Simulation summary

1. K4LiNb3O10 in P63mc: r2SCAN volume 16.1 Å³ per atom
2. ordered Sn₀.₂₅Si₀.₇₅ in P4̄m2, uniaxial strain ε = -2.4% along [100]: GFN1-xTB (tight binding) volume 23.9 Å³ per atom
3. ilmenite NaSbO₃ in R3̄: r2SCAN volume 13.0 Å³ per atom; vs experiment: volume = 12.92 Å³/atom (diffraction)
4. AuPbBi in I4mm: r2SCAN volume 26.6 Å³ per atom
5. AgNiF₄ in P2₁/c: r²SCAN+U volume 12.6 Å³ per atom
6. Ta₃Re₃Si₂B in P6̄2m: r2SCAN volume 13.9 Å³ per atom
7. LiBaInSb₂ in I4̄m2: r²SCAN+rVV10 volume 29.8 Å³ per atom
8. SnClF in Pna21: r²SCAN+rVV10 volume 21.1 Å³ per atom; vs experiment: SnClF (Pnma): volume = 22.59 Å³/atom (diffraction)
9. rock-salt SrSe: PBEsol volume 29.9 Å³ per atom; vs experiment: volume = 30.23 Å³/atom (diffraction)
10. Ni₂PdCl₆ in P3̄m1: r2SCAN volume 21.6 Å³ per atom
11. Ba2Au4H in P-6m2: r2SCAN volume 24.8 Å³ per atom
12. NbW₇O₂₄ in P1: r2SCAN volume 13.9 Å³ per atom
13. LiF in Fm-3m: r²SCAN+D3(BJ) volume 8.0 Å³ per atom; vs experiment: volume = 8.17 Å³/atom (diffraction)
14. beta-W: PBE volume 16.4 Å³ per atom; vs experiment: volume = 16.42 Å³/atom (diffraction)
15. TaMoCS in P3m1: AM05 volume 12.5 Å³ per atom
16. Cs2NaInH6 in Fm-3m: r2SCAN volume 17.4 Å³ per atom
17. D022 TiAl₃ in I4/mmm: PET-OMAD-S (machine-learned potential) volume 15.6 Å³ per atom
18. Al₃P₂As in I4̄m2: PBEsol volume 21.3 Å³ per atom
19. In₈AlGaSb₁₀ in Cm: PBE volume 34.8 Å³ per atom
20. ordered ThSb₀.₅P₀.₅ in R3̄m: r2SCAN volume 28.7 Å³ per atom
21. Na₃TaO₄ in C2/m: r2SCAN volume 12.1 Å³ per atom
22. hexagonal diamond Si in P6₃/mmc, uniaxial strain ε = +1.5% along [112̄0]: MS2 volume 20.3 Å³ per atom; vs experiment: unstrained Si (Fd-3m): volume = 20.02 Å³/atom (298 K, diffraction)
23. Cu3Au-type HfIr₃: r²SCAN+rVV10 volume 15.2 Å³ per atom; vs experiment: volume = 15.13 Å³/atom (diffraction)
24. Rb2HgTeO4 in P4/mmm: r²SCAN+rVV10 volume 19.2 Å³ per atom
25. Hf₂Co₃NiSi₄ in P4̄m2: r2SCAN volume 13.2 Å³ per atom
26. RaHgPo₂ in I4/mcm: r²SCAN+rVV10 volume 37.0 Å³ per atom
27. Pb₂O(SeO₄) in C2/m: HSE06 volume 17.1 Å³ per atom
28. TaNbN₂I₂ in Pmm2: r²SCAN+rVV10 volume 21.9 Å³ per atom
29. TlMo₂S₄ in P3̄m1: r2SCAN volume 20.2 Å³ per atom
30. ordered Ge₀.₅Si₀.₅C in R3m: r2SCAN volume 11.6 Å³ per atom
31. rock-salt NaF in Fm-3m: PET-OMat-S+D3(BJ) (machine-learned potential) volume 12.3 Å³ per atom; vs experiment: volume = 12.44 Å³/atom (303 K, diffraction)
32. stishovite (SiO2) in P42/mnm: revPBE+D3(BJ) volume 7.8 Å³ per atom; vs experiment: volume = 7.77 Å³/atom (diffraction)